| compound | space group | case | experimental value | theory | result |
|---|---|---|---|---|---|
| B1 strontium monotelluride | - | - | - | DFT-LDA | VRH shear modulus G 23.78 GPa; Hill-averaged Young's modulus 59.40 GPa; elastic stiffness c11 97.19 GPa; elastic stiffness c12 10.55 GPa; elastic stiffness c44 15.54 GPa; highest Γ-point phonon frequency of the simulation cell 135.1 cm⁻¹ |
| Na2HgO2 | I4/mmm | - | - | DFT (PBEsol) | VRH shear modulus G 23.67 GPa; Hill-averaged Young's modulus 60.86 GPa; elastic stiffness c11 75.70 GPa; elastic stiffness c12 18.83 GPa; elastic stiffness c13 23.22 GPa |
| berndtite (stannic sulfide) | P-3m1 | ε_biax = -0.75% in the (0001) plane | unstrained SnS2 (2H (also labelled 1T), trigonal berndtite, P-3m1): C33 39 GPa (single crystal, 295 K, rho*v_L^2 from time-domain Brillouin scattering velocity) | PBE+D3(BJ) | VRH shear modulus G 23.44 GPa; Hill-averaged Young's modulus 58.10 GPa; elastic stiffness c11 132.7 GPa; elastic stiffness c12 35.07 GPa; elastic stiffness c13 13.72 GPa; elastic stiffness c33 30.90 GPa |
| K3AuO | Pm-3m | -1% biaxial strain in the (001) plane | - | DFT (PBEsol) | VRH shear modulus G 13.14 GPa; Hill-averaged Young's modulus 33.06 GPa; E_strain 0.994 meV per atom; average in-plane stress (σ_xx + σ_yy)/2 (tensile > 0) -0.552 GPa; VRH Poisson's ratio 0.259 |
| chalcopyrite zinc germanium diarsenide | - | - | - | PET-OMAD-S (machine-learned potential) | VRH shear modulus G 36.83 GPa; Hill-averaged Young's modulus 93.02 GPa; elastic stiffness c11 98.55 GPa; elastic stiffness c12 50.79 GPa; elastic stiffness c13 48.03 GPa; elastic stiffness c33 97.48 GPa |
| Ag2I4InTl | I422 | - | - | PET-OMAD-S (machine-learned potential) | VRH shear modulus G 7.74 GPa; Hill-averaged Young's modulus 20.79 GPa; highest Γ-point phonon frequency of the simulation cell 132.6 cm⁻¹; AgTlI2–AgInI2 mixing energy (I4/mcm endmembers as reference) 0.165 meV per atom; VRH Poisson's ratio 0.343; longitudinal wave velocity of the polycrystalline aggregate 2.172 km s⁻¹ |
| WTiC2 | Pmm2 | - | - | PET-MAD-S 1.6 (machine-learned potential) | VRH shear modulus G 171.6 GPa; Hill-averaged Young's modulus 426.1 GPa; VRH Poisson's ratio 0.241; longitudinal wave velocity of the polycrystalline aggregate 7.068 km s⁻¹; polycrystalline shear wave velocity 4.128 km s⁻¹; Debye characteristic temperature from elastic data 621.6 K |
| Al3Cu | Pm-3m | - | - | PET-OMAD-S (machine-learned potential) | VRH shear modulus G 33.77 GPa; Hill-averaged Young's modulus 89.42 GPa; highest Γ-point phonon frequency of the simulation cell 327.8 cm⁻¹; enthalpy of mixing ΔH_mix with respect to pure Fm-3m copper and Fm-3m aluminum -33.47 meV per atom; VRH Poisson's ratio 0.324; longitudinal wave velocity of the polycrystalline aggregate 5.638 km s⁻¹ |
| NaCl-type caesium fluoride | - | - | shear modulus 9.61 GPa (NaCl structure, polycrystal, 298 K, Voigt-Reuss-Hill average of single-crystal constants, from single-crystal elastic constants), Young's modulus 25.41 GPa (NaCl structure, polycrystal, 298 K, Voigt-Reuss-Hill average of single-crystal constants, from single-crystal elastic constants), C11 44.06 GPa (NaCl structure, single crystal, 298 K, adiabatic, ultrasonic), C12 12.45 GPa (300 K), C44 7.58 GPa (rocksalt) | SCAN | VRH shear modulus G 11.42 GPa; Hill-averaged Young's modulus 30.13 GPa; elastic stiffness c11 56.17 GPa; elastic stiffness c12 13.55 GPa; elastic stiffness c44 7.32 GPa |
| AlBAs2 | R3m | -2.25% biaxial strain in the (0001) plane | - | DFT (PBEsol) | VRH shear modulus G 56.59 GPa; Hill-averaged Young's modulus 143.1 GPa; elastic stiffness c11 173.4 GPa; elastic stiffness c12 50.33 GPa; elastic stiffness c13 58.60 GPa; elastic stiffness c33 240.4 GPa |
| Si7Sn | P-4m2 | - | - | DFT (PBEsol) | VRH shear modulus G 53.08 GPa; Hill-averaged Young's modulus 131.6 GPa; elastic stiffness c11 162.0 GPa; elastic stiffness c12 33.90 GPa; elastic stiffness c13 57.17 GPa |
| magnesite (MgCO3) | R-3c | - | shear modulus 68 GPa (magnesite, single crystal, 298 K, isotropic average), Young's modulus 169.7 GPa (magnesite), C11 259 GPa (magnesite, 298 K), C12 75.6 GPa (ultrasonic), C13 58.8 GPa (ultrasonic), C33 156 GPa (ultrasonic) | PET-OMAD-S (machine-learned potential) | VRH shear modulus G 72.44 GPa; Hill-averaged Young's modulus 178.3 GPa; elastic stiffness c11 263.7 GPa; elastic stiffness c12 67.40 GPa; elastic stiffness c13 51.32 GPa; elastic stiffness c33 158.2 GPa |
| rock-salt boron nitride | - | - | BN (cubic (c-BN), F-43m): shear modulus 405 GPa; BN (α, P63/mmc): Young's modulus 84.83 GPa (ceramic, 298 K, hot-pressed, parallel to pressing direction) | DFT-LDA | VRH shear modulus G 364.6 GPa; Hill-averaged Young's modulus 844.9 GPa; elastic stiffness c11 606.1 GPa; elastic stiffness c12 315.9 GPa; elastic stiffness c44 663.3 GPa |
| AlRu | P63/mmc | - | AlRu (Pm-3m): shear modulus 106 GPa (polycrystal, experimental column of Table 8), Young's modulus 271 GPa (polycrystal, experimental column of Table 8) | MACE-MPA-0 (machine-learned potential) | VRH shear modulus G 70.90 GPa; Hill-averaged Young's modulus 187.3 GPa; elastic stiffness c11 250.3 GPa; elastic stiffness c12 102.2 GPa; elastic stiffness c13 152.2 GPa; elastic stiffness c33 276.4 GPa |
| CeO2S2Zr | R3m | - | - | PBE+D3(BJ) | VRH shear modulus G 21.32 GPa; Hill-averaged Young's modulus 56.09 GPa; elastic stiffness c11 137.1 GPa; elastic stiffness c12 39.38 GPa; elastic stiffness c13 26.25 GPa |
| AgPt | P4/mmm | - | - | PET-OMAD-S (machine-learned potential) | VRH shear modulus G 57.24 GPa; Hill-averaged Young's modulus 155.4 GPa; highest Γ-point phonon frequency of the simulation cell 196.3 cm⁻¹; VRH Poisson's ratio 0.357; longitudinal wave velocity of the polycrystalline aggregate 4.003 km s⁻¹; polycrystalline shear wave velocity 1.887 km s⁻¹ |
| zinc-blende boron monoarsenide | - | ε_biax = +0.75% in the (001) plane | unstrained BAs (cubic, F-43m): Young's modulus 388 GPa (single crystal), Poisson's ratio 0.22; unstrained BAs (zincblende, F-43m): shear modulus 128 GPa (single crystal, averaged) | DFT (PBEsol) | VRH shear modulus G 126.9 GPa; Hill-averaged Young's modulus 289.4 GPa; E_strain 1.435 meV per atom; average in-plane stress (σ_xx + σ_yy)/2 (tensile > 0) 2.279 GPa; VRH Poisson's ratio 0.140 |
| Au5Cd | F-43m | - | - | PET-OMat-S (machine-learned potential) | VRH shear modulus G 17.47 GPa; Hill-averaged Young's modulus 49.77 GPa; elastic stiffness c11 124.3 GPa; elastic stiffness c12 101.9 GPa; elastic stiffness c44 23.55 GPa; VRH Poisson's ratio 0.424 |
| Hg4S3Se | P-43m | - | - | PET-OMAD-S (machine-learned potential) | VRH shear modulus G 13.83 GPa; Hill-averaged Young's modulus 38.31 GPa; highest Γ-point phonon frequency of the simulation cell 258.6 cm⁻¹; HgS–HgSe mixing energy (F-43m endmembers as reference) 3.534 meV per atom; VRH Poisson's ratio 0.385; longitudinal wave velocity of the polycrystalline aggregate 3.087 km s⁻¹ |
| elemental rhodium | Fm-3m | under 10 GPa pressure | Rh (Fm-3m) at ambient pressure: C11 412.6 GPa (single crystal, 300 K); Rh (fcc, Fm-3m) at ambient pressure: shear modulus 147 GPa (298 K, annealed), Young's modulus 379 GPa (293 K), C12 194 GPa (300 K), C44 184 GPa (300 K), Poisson's ratio 0.26 | PET-OMAD-S (machine-learned potential) | VRH shear modulus G 203.9 GPa; Hill-averaged Young's modulus 513.9 GPa; elastic stiffness c11 573.0 GPa; elastic stiffness c12 248.5 GPa; elastic stiffness c44 237.7 GPa; VRH Poisson's ratio 0.260 |
| ScGaPAs | P3m1 | - | - | DFT (PBEsol) | VRH shear modulus G 12.40 GPa; Hill-averaged Young's modulus 34.99 GPa; elastic stiffness c11 91.01 GPa; elastic stiffness c12 49.82 GPa; elastic stiffness c13 57.03 GPa |
| BaAlGeH | P3m1 | -2% biaxial strain in the (0001) plane | - | DFT (PBEsol) | VRH shear modulus G 41.24 GPa; Hill-averaged Young's modulus 100.0 GPa; elastic stiffness c11 143.6 GPa; elastic stiffness c12 40.23 GPa; elastic stiffness c13 29.65 GPa |
| AlGaSb2 | P-4m2 | - | - | PET-OMat-S (machine-learned potential) | VRH shear modulus G 29.55 GPa; Hill-averaged Young's modulus 73.59 GPa; elastic stiffness c11 92.33 GPa; elastic stiffness c12 17.96 GPa; elastic stiffness c13 34.25 GPa; elastic stiffness c33 75.39 GPa |
| zinc-blende beryllium selenide | F-43m | - | - | PET-OMAD-S (machine-learned potential) | VRH shear modulus G 51.30 GPa; Hill-averaged Young's modulus 125.6 GPa; elastic stiffness c11 124.1 GPa; elastic stiffness c12 51.63 GPa; elastic stiffness c44 64.74 GPa; highest Γ-point phonon frequency of the simulation cell 602.1 cm⁻¹ |